Ca3 Ir2 Si3 [#62] by r²SCAN -> formation energy relative to the convex hull 31 meV/atom, cohesive energy 5.13 eV atom⁻¹, DOS at E_F 0.54 per eV per atom, γ_band 10.08 mJ/(mol K²), density ρ 6.00 g/cc, heat of formation with spin-orbit effects included -0.809 eV atom⁻¹
Ga2 Ir3 Y1 [#191] by r²SCAN -> formation energy relative to the convex hull 17 meV/atom, cohesive energy 5.90 eV atom⁻¹, DOS at E_F 0.48 per eV per atom, γ_band 6.78 mJ/(mol K²), density ρ 13.08 g/cc, heat of formation with spin-orbit effects included -0.697 eV atom⁻¹
Ag5 Au2 Pd3 [#2] by r²SCAN -> formation energy relative to the convex hull 9 meV/atom, cohesive energy 3.45 eV atom⁻¹, DOS at E_F 0.29 per eV per atom, γ_band 6.7 mJ/(mol K²), density ρ 12.59 g/cc, heat of formation with spin-orbit effects included -0.101 eV atom⁻¹
Ag1 Fe2 Hf3 [#123] by r²SCAN -> formation energy relative to the convex hull 89 meV/atom, cohesive energy 5.31 eV atom⁻¹, DOS at E_F 0.52 per eV per atom, γ_band 7.32 mJ/(mol K²), density ρ 12.23 g/cc, heat of formation with spin-orbit effects included -0.100 eV atom⁻¹
Bi5 La1 Y4 [#71] by r²SCAN+rVV10 -> formation energy relative to the convex hull 12 meV/atom, cohesive energy 4.60 eV atom⁻¹, DOS at E_F 0.11 per eV per atom, γ_band 2.6 mJ/(mol K²), density ρ 7.94 g/cc, heat of formation with spin-orbit effects included -1.145 eV atom⁻¹
Ag4 Ba2 Bi3 Ge1 [#115] by r²SCAN+rVV10 -> formation energy relative to the convex hull 72 meV/atom, cohesive energy 3.29 eV atom⁻¹, DOS at E_F 0.37 per eV per atom, γ_band 8.8 mJ/(mol K²), density ρ 8.54 g/cc, heat of formation with spin-orbit effects included -0.405 eV atom⁻¹
Ag2 Pd3 Pt3 [#12] by r²SCAN -> formation energy relative to the convex hull 45 meV/atom, cohesive energy 4.40 eV atom⁻¹, DOS at E_F 1.19 per eV per atom, γ_band 22.48 mJ/(mol K²), density ρ 14.94 g/cc, heat of formation with spin-orbit effects included -0.018 eV atom⁻¹
Mn1 Pd7 Te2 [#139] by r²SCAN -> formation energy relative to the convex hull 43 meV/atom, cohesive energy 3.97 eV atom⁻¹, DOS at E_F 0.53 per eV per atom, γ_band 12.6 mJ/(mol K²), density ρ 9.85 g/cc, heat of formation with spin-orbit effects included -0.314 eV atom⁻¹
Fe1 Ga1 Zr4 [#124] by r²SCAN -> formation energy relative to the convex hull 58 meV/atom, cohesive energy 5.30 eV atom⁻¹, DOS at E_F 0.81 per eV per atom, γ_band 11.46 mJ/(mol K²), density ρ 6.87 g/cc
CoRhAs2 [P21/m] by r²SCAN -> formation energy relative to the convex hull 69 meV/atom, cohesive energy 4.33 eV atom⁻¹, DOS at E_F 0.28 per eV per atom, γ_band 2.64 mJ/(mol K²), density ρ 8.93 g/cc
Hf6 Ni1 Ru5 [#71] by r²SCAN -> formation energy relative to the convex hull 43 meV/atom, cohesive energy 6.95 eV atom⁻¹, DOS at E_F 0.23 per eV per atom, γ_band 6.4 mJ/(mol K²), density ρ 13.51 g/cc, heat of formation with spin-orbit effects included -0.770 eV atom⁻¹
Br18 C1 Cs2 Y7 [#148] by r²SCAN+rVV10 -> formation energy relative to the convex hull 5 meV/atom, cohesive energy 4.40 eV atom⁻¹, DOS at E_F 0.37 per eV per atom, γ_band 24.4 mJ/(mol K²), density ρ 4.42 g/cc
N3 O2 Ti8 [#12] by r²SCAN -> formation energy relative to the convex hull 73 meV/atom, cohesive energy 6.22 eV atom⁻¹, DOS at E_F 0.57 per eV per atom, γ_band 17.6 mJ/(mol K²), density ρ 5.10 g/cc
LiNpTiS4 [Imma] by r²SCAN -> formation energy relative to the convex hull 52 meV/atom, cohesive energy 4.93 eV atom⁻¹, DOS at E_F 0.26 per eV per atom, γ_band 4.27 mJ/(mol K²), density ρ 4.50 g/cc, heat of formation with spin-orbit effects included -1.712 eV atom⁻¹
Hf2NbGe6 [C222] by r²SCAN -> formation energy relative to the convex hull 50 meV/atom, cohesive energy 5.11 eV atom⁻¹, DOS at E_F 0.27 per eV per atom, γ_band 5.76 mJ/(mol K²), density ρ 9.58 g/cc, heat of formation with spin-orbit effects included -0.396 eV atom⁻¹
Ba7 Pt3 [#186] by r²SCAN -> formation energy relative to the convex hull 64 meV/atom, cohesive energy 3.73 eV atom⁻¹, DOS at E_F 0.65 per eV per atom, γ_band 15.2 mJ/(mol K²), density ρ 6.38 g/cc, heat of formation with spin-orbit effects included -0.564 eV atom⁻¹
Ba1 Pd1 Sn3 [#107] by r²SCAN -> formation energy relative to the convex hull 0.0 meV/atom, cohesive energy 3.86 eV atom⁻¹, DOS at E_F 0.35 per eV per atom, γ_band 4.15 mJ/(mol K²), density ρ 7.29 g/cc, heat of formation with spin-orbit effects included -0.673 eV atom⁻¹
cubic SrMoO₃ [#221] by r²SCAN -> formation energy relative to the convex hull 0.0 meV/atom, cohesive energy 5.83 eV atom⁻¹, DOS at E_F 0.28 per eV per atom, γ_band 3.25 mJ/(mol K²), density ρ 6.07 g/cc [measured: density = 6.127 g/cm³ (cubic perovskite, theoretical density); SrMoO3 (Imma): Sommerfeld coefficient = 7.9 mJ/(mol K²) (roughly, from the heat capacity, on single crystals)]
B2 Fe1 Hf2 [#127] by r²SCAN -> formation energy relative to the convex hull 70 meV/atom, cohesive energy 6.60 eV atom⁻¹, DOS at E_F 0.32 per eV per atom, γ_band 3.80 mJ/(mol K²), density ρ 11.83 g/cc, heat of formation with spin-orbit effects included -0.654 eV atom⁻¹
Ce2 Rb3 Te6 Th1 [#12] by r²SCAN+rVV10 -> formation energy relative to the convex hull 12 meV/atom, cohesive energy 4.28 eV atom⁻¹, DOS at E_F 0.77 per eV per atom, γ_band 21.7 mJ/(mol K²), density ρ 5.40 g/cc, heat of formation with spin-orbit effects included -1.563 eV atom⁻¹
Ba1 Se1 Te1 [#38] by r²SCAN+rVV10 -> formation energy relative to the convex hull 103 meV/atom, cohesive energy 3.97 eV atom⁻¹, DOS at E_F 0.21 per eV per atom, γ_band 1.47 mJ/(mol K²), density ρ 5.64 g/cc, heat of formation with spin-orbit effects included -1.490 eV atom⁻¹
B3 Mo2 Ni1 W1 [#63] by r²SCAN -> formation energy relative to the convex hull 1 meV/atom, cohesive energy 6.56 eV atom⁻¹, DOS at E_F 0.33 per eV per atom, γ_band 5.39 mJ/(mol K²), density ρ 10.8 g/cc, heat of formation with spin-orbit effects included -0.485 eV atom⁻¹
Al7 Ca1 Cu2 La2 [#166] by r²SCAN -> formation energy relative to the convex hull 32 meV/atom, cohesive energy 4.02 eV atom⁻¹, DOS at E_F 0.40 per eV per atom, γ_band 11.4 mJ/(mol K²), density ρ 4.44 g/cc
BaFeRhP2 [I-4m2] by r²SCAN -> formation energy relative to the convex hull 19 meV/atom, cohesive energy 4.72 eV atom⁻¹, DOS at E_F 0.75 per eV per atom, γ_band 8.85 mJ/(mol K²), density ρ 6.06 g/cc